DFT results

Ca6Sn2NF [Fm-3m]
functional: r2SCAN
Ca root mean square displacement (1D RMSD) at 298 K: 0.106 Å
Sn root mean square displacement (1D RMSD) at 298 K: 0.092 Å
N root mean square displacement (1D RMSD) at 298 K: 0.083 Å
F root mean square displacement (1D RMSD) at 298 K: 0.111 Å

BiScO4 [Cmmm], n-type conduction
functional: r²SCAN + SOC
remark: The undoped crystal's own electrons and holes change the coefficient by 10 μV/K or more up to 10¹⁸ per cm³ at 900 K, and the second set's often at heavier doping and lower temperature too. Those values hang on the gap, and on giving electrons and holes the same relaxation time. r2SCAN usually makes a gap too narrow. HSE06 gives these bands a gap of 1.80 eV
Seebeck coefficient at 300 K and a carrier concentration of 1e+18 cm⁻³: -328 μV/K
Seebeck coefficient at 300 K and a carrier concentration of 1e+19 cm⁻³: -148 μV/K
Seebeck coefficient at 300 K and a carrier concentration of 1e+20 cm⁻³: -42 μV/K

Li2In2GeS6 [Cc]
functional: rev-vdW-DF2
formation energy per atom: -0.81 eV per atom

AgInTe2 [R3m]
functional: revTPSS
cell volume per atom: 33.9 A^3/atom
observed: AgInTe2 (I-42d): volume 33.02 Å³/atom (diffraction)

NbCoTe2 [Cmce], isolated sheet, N = 2 layers
functional: r²SCAN+D3(BJ)
work function: 4.55 eV

Ba4Pd2O [I4/mmm]
functional: r2SCAN
wavelength of the dip in R(λ): 440 nm
reflectance R(λ_dip): 35 %

Mn2CrO5 [P-1]
functional: HSE06
cell volume per atom: 9.9 A^3/atom

delafossite LaCuO2 [R-3m], (0001) in-plane biaxial strain of +1.2%
functional: PBEsol+U
lowest zone-center optical phonon frequency (negative if imaginary): 114.2 cm^-1